formula  space group  case  method  remark  highest optical phonon frequency at Γ [cm⁻¹]  measured
Sn3Si2  Imm2  +1% uniaxial strain along [010], other dimensions held  SevenNet-l3i5 (machine-learned potential)  without LO-TO splitting  400  -
β-MoSi2  P6_222  +5.4% shear strain between [1-100] and [0001]  DFT (LDA)  without LO-TO splitting  426  unstrained MoSi2 (I4/mmm): highest zone-centre phonon = 440 cm⁻¹ (Raman scattering)
NdSe2  P2_1/c  -  r²SCAN+rVV10  without LO-TO splitting  208  -
LaLuCo2Si2  Imma  +1.2% uniaxial strain along [100]  DFT-PBEsol  without LO-TO splitting  376  -
Ag2In2SeS3  C2  -  r²SCAN+rVV10  without LO-TO splitting  323  -
Cu2Sb  Fm-3m  -  DFT-PBEsol  without LO-TO splitting  188  -
Li3BiSe4  I4/mmm  -  PET-MAD-S 1.6 (machine-learned potential)  without LO-TO splitting  219  -
Be2Zn3S4Te  R3m  -  DFT-PBEsol  without LO-TO splitting  620  -
TaW3CN3  Pmm2  -  PET-OMat-S (machine-learned potential)  without LO-TO splitting  668  -
TiNb3Co7Al  R3m  -  PET-OMat-S (machine-learned potential)  without LO-TO splitting  447  -
In2SeS  R3m  on the lattice of Y2SeS  DFT-PBEsol  without LO-TO splitting  193  -
Ba2ZnPb  Fm-3m  -  PBEsol+D3(BJ)  without LO-TO splitting  106  -
Mg2Sn2AsP3  C2  -  r²SCANh  without LO-TO splitting  362  -
Ac4N2Se3  C2/m  -  DFT (r2SCAN)  without LO-TO splitting  532  -
TaAgAl2  P4/mmm  -  DFT-PBEsol  without LO-TO splitting  287  -
10H-ZnS  P63mc  -1.5% biaxial strain in the (11-20) plane  DFT (r2SCAN)  without LO-TO splitting  350  unstrained ZnS (F-43m): highest zone-centre phonon = 278 cm⁻¹ (at 16 K, by Raman scattering)
C22H4F8O2  P-1  at 6 GPa  PET-MAD-S 1.6+D3(BJ) (machine-learned potential)  without LO-TO splitting  3304  -
MoW3O12  Pm  -  PET-MAD-S 1.6 (machine-learned potential)  without LO-TO splitting  1018  -
antiperovskite Ca3SnO  Pm-3m  -0.75% biaxial strain in the (111) plane  rev-vdW-DF2  without LO-TO splitting  337  -
C2H5N7O4  P2_1/c  at 0.5 GPa  HSE06+D3(BJ)  without LO-TO splitting  3467  -
Mg2La2Cu2Si3Ge  C2  on the lattice of Mg2La2Ag2Si3Ge  PET-MAD-S 1.6 (machine-learned potential)  without LO-TO splitting  342  -
CaCN2  P63/mmc  -  DFT-PBEsol  without LO-TO splitting  2197  CaCN2 (R-3m): highest zone-centre phonon = 2031 cm⁻¹ (powder, IR absorption)
coesite (SiO2)  -  +1% biaxial strain in the (010) plane  DFT (r2SCAN)  without LO-TO splitting  1217  unstrained SiO2 (rutile (stishovite), P42/mnm): highest zone-centre phonon = 967 cm⁻¹ (Raman scattering)
B27 TiSi  -  +1.6% biaxial strain in the (100) plane  DFT (r2SCAN)  without LO-TO splitting  446  -
TaWCr2  Fm-3m  -  DFT (LDA)  without LO-TO splitting  293  -
HfNH  F-43m  -  DFT (r2SCAN)  without LO-TO splitting  1192  -
B4P2AsSb  P3m1  -  optPBE-vdW  without LO-TO splitting  736  -
CdSnGeZnSe4  Pm  -  DFT-PBEsol  without LO-TO splitting  230  -
RbLiZnF6  P312  +0.75% uniaxial strain along [0001]  hybrid DFT (HSE06)  without LO-TO splitting  472  -
Heusler MnFe2Ge  -  -  DFT (r2SCAN)  doubtful; without LO-TO splitting  296  -
BaCdGa3  I-4m2  -  DFT-PBEsol  without LO-TO splitting  191  -
Zr9Mo4Fe  P63/mmc  -  DFT (r2SCAN)  without LO-TO splitting  242  -